{"compound": "triclinic Ir2Sn2SeS", "space_group": "P-1", "system": "4 + 4 superlattice", "method": "HSE", "cell volume per atom [Å^3/atom]": 19.3}
{"compound": "Ca3As4", "space_group": "Fdd2", "method": "r²SCAN+rVV10", "cell volume per atom [Å^3/atom]": 24.4}
{"compound": "rhombohedral MgCr2SnO6", "space_group": "R3", "method": "HISS", "cell volume per atom [Å^3/atom]": 10.2}
{"compound": "hexagonal HoCo3Ga2", "space_group": "P6/mmm", "method": "r²SCAN", "cell volume per atom [Å^3/atom]": 14.6}
{"compound": "monoclinic GaICl", "space_group": "C2/m", "method": "r²SCAN+rVV10", "cell volume per atom [Å^3/atom]": 33.9}
{"compound": "orthorhombic HfSnS2Te2", "space_group": "Imma", "system": "-1.2% biaxial strain in the (001) plane", "method": "rev-vdW-DF2", "cell volume per atom [Å^3/atom]": 27.8}
{"compound": "cubic PbPo", "space_group": "Fm-3m", "measured": "volume 35.77 Å³/atom (diffraction)", "method": "HSE06+D3", "cell volume per atom [Å^3/atom]": 34.4}
{"compound": "orthorhombic MnFe2", "space_group": "Fmmm", "system": "+1.6% biaxial strain in the (001) plane", "method": "GGA-PBEsol", "cell volume per atom [Å^3/atom]": 10.9}
{"compound": "orthorhombic Rb2PdOSe", "space_group": "Imm2", "method": "r²SCAN+D3(BJ)-ATM", "cell volume per atom [Å^3/atom]": 23.6}
{"compound": "monoclinic Sn2Cd2Se3Te", "space_group": "C2/m", "system": "at 1.5 GPa", "method": "GGA-PBEsol", "cell volume per atom [Å^3/atom]": 24.9}
{"compound": "monoclinic W4Te7S", "space_group": "Pm", "system": "+1.5% biaxial strain in the (001) plane", "method": "rVV10", "cell volume per atom [Å^3/atom]": 26.4}
{"compound": "Ca4SeTe3", "space_group": "Cmmm", "method": "HSE", "cell volume per atom [Å^3/atom]": 30.9}
{"compound": "cubic RbTaF6", "space_group": "Fm-3m", "system": "+2% uniaxial strain along [001]", "method": "PET-OMat-S (machine-learned potential)", "cell volume per atom [Å^3/atom]": 27.3}
{"compound": "triclinic Co2Sn13", "space_group": "P-1", "method": "r²SCAN", "cell volume per atom [Å^3/atom]": 25.9}
{"compound": "monoclinic TiSn2S2Te2Se2", "space_group": "C2/m", "method": "r²SCAN+D3(BJ)", "cell volume per atom [Å^3/atom]": 26.6}
{"compound": "hexagonal Ir6Sn5B2", "space_group": "P-62m", "measured": "volume 16.18 Å³/atom (diffraction)", "method": "r²SCAN", "cell volume per atom [Å^3/atom]": 16.5}
{"compound": "tetragonal Nb3Ge2", "space_group": "P4/mbm", "method": "r²SCAN+rVV10", "cell volume per atom [Å^3/atom]": 16.6}
{"compound": "monoclinic Sc5O6", "space_group": "C2/m", "method": "r²SCAN", "cell volume per atom [Å^3/atom]": 11.6}
{"compound": "orthorhombic La5CO4", "space_group": "Immm", "method": "r²SCAN", "cell volume per atom [Å^3/atom]": 17.9}
{"compound": "LiSr2GeH", "space_group": "P21/m", "method": "r²SCAN", "cell volume per atom [Å^3/atom]": 23.9}
{"compound": "orthorhombic Sr2Fe3O3S2", "space_group": "Pbam", "method": "r²SCAN", "cell volume per atom [Å^3/atom]": 14.9}
{"compound": "1T-PdSe2", "space_group": "P-3m1", "measured": "PdSe2 (Pbca): volume 21.20 Å³/atom (diffraction)", "method": "rVV10", "cell volume per atom [Å^3/atom]": 21.0}
{"compound": "triclinic In3GaAl2N3AsP2", "space_group": "P1", "method": "GGA-PBEsol", "cell volume per atom [Å^3/atom]": 17.6}
{"compound": "SbInO3", "space_group": "R3c", "method": "MACE-MPA-0 (machine-learned potential)", "cell volume per atom [Å^3/atom]": 16.0}